| compound | symmetry | system | theory | result | experimental value |
|---|---|---|---|---|---|
| TlGeI3 | R3m | - | optB86b-vdW | atomic volume 41.2 Å³/atom | - |
| MgSc3Hf4N8 | R-3m | - | r2SCAN, for the best-conducting or the mean polarisation | energy of the first plasmon for the polarisation of highest conductivity or averaged over polarisations 2.23 eV | - |
| V7Cr2O10 | P-1, triclinic | - | r2SCAN+U | largest atomic magnetic moment 2.40 μ_B; saturation magnetic polarisation J_s 0.00 T; E(lowest non-FM order) − E(FM) -239.7 meV per magnetic atom | - |
| TlKCs2Cl6 | Fm-3m, cubic | - | r2SCAN+rVV10 | volumetric mass density 3.62 g/cc; decomposition energy (negative if stable) 13 meV/atom; cohesive energy per atom 3.11 eV/atom | - |
| Rh2TaB2 | Cc, monoclinic | - | r²SCAN | transport spin polarisation P_t (negative for minority spin) 0.0 %; lowest intraband plasma frequency over all polarization directions 1.54 eV; plasma frequency maximized over polarization directions 2.86 eV; resistivity–mean free path product 26.6 10⁻¹⁶ Ω m²; (ρλ)_min (best transport axis) 18.3 10⁻¹⁶ Ω m²; resistivity times electron mean free path along the axis where the product is largest 49.5 10⁻¹⁶ Ω m² | - |
| zinc-blende ZnSe | F-43m | -1.6% uniaxial strain along [001] | PW91 | theoretical electronic band gap 1.29 eV | unstrained ZnSe (F-43m): band gap 2.58 eV (298 K, direct) |
| Y4Th3Te12 | Cm | - | r2SCAN+rVV10 | formation energy -1.51 eV/atom | - |
| B3 zinc oxide | - | under 9 GPa pressure | revPBE+D3(BJ) | electron band mass 0.16 m_e | ZnO (hexagonal (C6v), P63mc) at ambient pressure: electron mass 0.28 m_e (single crystal) |
| rutile tin dioxide | P4_2/mnm, tetragonal | Pnnm starting model | GGA-PBEsol | Voigt–Reuss–Hill shear modulus 87.76 GPa; VRH Young's modulus 228.2 GPa; elastic constant C11 228.7 GPa; elastic constant C12 161.2 GPa; elastic constant C13 142.8 GPa | shear modulus 101.8 GPa (rutile), Young's modulus 263 GPa (298 K), C11 261.7 GPa (cassiterite (rutile structure), 298 K), C12 177.2 GPa (single crystal), C13 156 GPa (single crystal, ultrasonic pulse superposition) |
| In2Te5 (diindium pentatelluride) | I4/m, tetragonal | - | GW (G0W0 from PBE) | theoretical lowest direct band-gap energy E_dir 1.289 eV | - |
| GaBaGeH | P3m1, trigonal | - | GGA-PBEsol | theoretical lowest direct band-gap energy E_dir 0.226 eV | - |
| NbAlC2 | P-6m2, hexagonal | - | r²SCAN | softest optical mode frequency at q = 0 (negative if unstable) 234.1 1/cm | - |
| RbMn2CuAs2 | I4/mmm | - | r²SCAN | volumetric mass density 4.80 g/cc; decomposition energy (negative if stable) 81 meV/atom; cohesive energy per atom 3.24 eV/atom | - |
| KBa2O | Cmme | - | GGA-PBE | atomic volume 54.9 Å³/atom | - |
| Mg2CaSb2 | P-3m1, trigonal | - | WC | hole eff. mass (directional harmonic avg.) 0.209 m_e | - |
| Ca2C | P4/mmm, tetragonal | - | anisotropic Eliashberg theory in r2SCAN | T_c (anisotropic Eliashberg, r2SCAN) 0.0 K | - |